First-principles data

formula & space group & system & lab value & functional & result \\
\hline
Li4MgZn3As4 & P-43m & - & - & PBEsol & formation energy -0.55 eV/atom \\
LaSbSiO6 & P312, no. 149 & - & - & r2SCAN & net magnetic moment 0.00 μB/atom \\
BiBeCl5 & C2/c & - & - & r²SCAN+rVV10 & calculated least direct gap 3.30 eV \\
MgS & P63mc & - & - & PBEsol & hole mass (harmonic mean over directions) 0.741 m_e \\
SrBi & P6_3/mmc, no. 194 & - & - & r2SCAN & plasmonic quality −ε1/ε2 at 555 nm 0.00; reflectance at 555 nm 42 %; contrast of the reflectance between polarisations at 555 nm 25 points \\
NaLaCd2O4 & C2/c, no. 15 & - & - & r2SCAN & density-of-states mass of the electrons 0.37 mₑ; electron mass in the lightest direction 0.35 mₑ; electron mass in the heaviest direction 0.43 mₑ; electrons' distance to the next band at their edge 2.83 eV; density-of-states mass of the holes 3.39 mₑ; hole mass in the lightest direction 1.32 mₑ \\
rock-salt TaC & Fm-3m, no. 225 & ε_[001] = +2.4%, uniaxial & - & PW91 & resistivity times mean free path, ρλ (in the basal plane) 7.008 10⁻¹⁶ Ω m²; resistivity times mean free path, ρλ (along c) 7.213 10⁻¹⁶ Ω m² \\
CrB-type CaSi & - & at a pressure of 8 GPa & CaSi (Cmcm): a = 4.59, b = 10.795, c = 3.91 Å (diffraction, on the paper's own axes); CaSi (Cmcm) at ambient pressure: density = 2.39 g/cm³ & PBEsol & lattice constant a 4.282 Å; lattice constant b 10.26 Å; lattice constant c 3.746 Å; density 2.751 g/cm³; mean distance to the nearest neighbour 2.652 Å; shortest distance from Ca to its first shell of neighbours 2.936 Å \\
Ge3TeF6 & P1 & - & - & HSE06 & calculated least direct gap 2.54 eV \\
Na2HfF6 & P-31m, no. 162 & - & - & r2SCAN & formation energy -3.65 eV/atom \\
TaMoIr3Co3 & Pm & - & - & PBE & volume 13.5 Å³/atom \\
zinc-blende SiGe & - & -0.8% (001) biaxial strain & Si0.5Ge0.5 (alloy, amorphous): optical gap = 1.45 eV (film, hydrogenated a-Si,Ge:H, about 50 at.% Ge, glow discharge, Tauc plot) & GFN1-xTB (tight binding) & calculated band gap 0.27 eV \\
SrMnAsF & P4/nmm & - & - & r2SCAN & largest atomic moment 3.93 μB; magnetisation 0.00 T; lead of parallel spins over the best other order -478.8 meV per magnetic atom \\
rock-salt MgSe & - & at a pressure of 3 GPa & - & PBEsol & Poisson's ratio (Hill average) 0.234; longitudinal speed of sound in a polycrystal 5.696 km/s; transverse speed of sound in a polycrystal 3.354 km/s; elastic Debye temperature 411.9 K \\
CeRhAs & Pnma, no. 62 & - & volume = 19.92 Å³/atom (diffraction) & r2SCAN & volume 20.2 Å³/atom \\
hcp Mg & P6_3/mmc, no. 194 & - & - & PBE & density of states within about 0.2 eV of the Fermi level 0.426 states/eV per atom \\